formula, space group, functional, result, expt.
MnS4V, C2/m, r²SCAN+rVV10, magnetisation 0.44 T; spin polarisation at Fermi level 90 %, -
Cl6Cs2CuMn, P4/nmm, r²SCAN+U+rVV10, magnetisation 0.18 T, -
CrF6Tl3, P21/c, r²SCAN+U, magnetisation 0.19 T, -
H2MnO10P2V, P-1, r²SCAN+U, magnetisation 0.28 T, -
NiO, P63/mmc, r²SCAN+U, magnetisation 0.00 T; lead of parallel spins over the best other order -102 meV per magnetic atom, -
BaSrCaFeO6, F-43m, r²SCAN+U, magnetisation 0.34 T; spin polarisation at Fermi level -100 %, -
GaIrRuV, F-43m, DFT-r2SCAN, magnetisation 0.22 T; spin polarisation at Fermi level 98 %, -
Na4PuMo4O16, I41/a, r²SCAN+U, magnetisation 0.12 T, -
tetragonal diiron boride, -, DFT-r2SCAN, magnetisation 1.97 T; spin polarisation at Fermi level -58 %, saturation magnetisation 1.51 T (293 K)
BaNiO4Pd, Imma, r²SCAN+U, magnetisation 0.24 T, -
monazite lanthanum chromate(V), -, r²SCAN+U, magnetisation 0.14 T, -
Fe4Rh5, I4/mmm, DFT-r2SCAN, magnetisation 1.47 T; spin polarisation at Fermi level 25 %, -
MgNSc3, C2/m, DFT-r2SCAN, magnetisation 0.11 T; spin polarisation at Fermi level 1 %, -
Ni3Rh, I4/mmm, DFT-r2SCAN, magnetisation 0.84 T; spin polarisation at Fermi level -67 %, -
La3PtSi2, Pnma, DFT-r2SCAN, magnetisation 0.062 T; spin polarisation at Fermi level 47 %, -
MnO8V3, Cm, r²SCAN+U, magnetisation 0.50 T; spin polarisation at Fermi level 100 %, -
Br5CuKPu, C2/c, r²SCAN+U, magnetisation 0.21 T, -
Ni5Pt2Cu2, C2/m, DFT-r2SCAN, magnetisation 0.47 T; spin polarisation at Fermi level -71 %, -
Co4ScSi2, P42/mnm, DFT-r2SCAN, magnetisation 0.74 T; spin polarisation at Fermi level -28 %, -
Cu3F8Rh, P1, r²SCAN+U, magnetisation 0.15 T, -
YbBO3, R-3c, DFT-r2SCAN, magnetisation 0.20 T, -
Al3Sc3Zn, Imm2, DFT-r2SCAN, magnetisation 0.078 T; spin polarisation at Fermi level 16 %, -
At6Cs2GdK, Fm-3m, r²SCAN+rVV10, magnetisation 0.15 T, -
MgPd12Au3, P4/mmm, DFT-r2SCAN, magnetisation 0.057 T; spin polarisation at Fermi level -17 %, -
C12H28N6NiS2, P-1, r²SCAN+rVV10, magnetisation 0.056 T, -
Co3Fe2, I4/mmm, DFT-r2SCAN, magnetisation 2.34 T; spin polarisation at Fermi level -38 %, -
Na2NpO6Pa, P21/c, DFT-r2SCAN, magnetisation 0.16 T, -
AcF6H2, C2/m, DFT-r2SCAN, magnetisation 0.10 T, -
Ti5TaCo6, Immm, DFT-r2SCAN, magnetisation 0.46 T; spin polarisation at Fermi level 70 %, -
LaCoPO (lanthanum cobalt oxyphosphide), P4/nmm, DFT-r2SCAN, magnetisation 0.10 T; spin polarisation at Fermi level 35 %, "saturation moment per atom 0.0825 μB (tetragonal ZrCuSiAs type (1111), powder, 2 K, SQUID magnetometry)"
HfTaFe4, F-43m, DFT-r2SCAN, magnetisation 1.04 T; spin polarisation at Fermi level -2 %, -
PdTiZn, P-62m, DFT-r2SCAN, magnetisation 0.17 T; spin polarisation at Fermi level -3 %, -